| crystal | symmetry | expt. | functional | density at 300 K [g/cm³] | static bulk modulus [GPa] | bulk modulus at 0 K [GPa] | bulk modulus at 300 K [GPa] | heat capacity at constant pressure at 300 K [J/(mol K)] | specific heat at 300 K [J/(g K)] |
|---|---|---|---|---|---|---|---|---|---|
| BaTe2O6 | Cmcm | bulk modulus 88 GPa (synchrotron X-ray diffraction in a diamond-anvil cell) | DFT-r2SCAN | 6.02 | 78 | 75 | 72 | 177.3 | 0.363 |
| BaGe2O5 | Cmce | - | DFT-r2SCAN | 6.04 | 105 | 101 | 96 | 151.2 | 0.417 |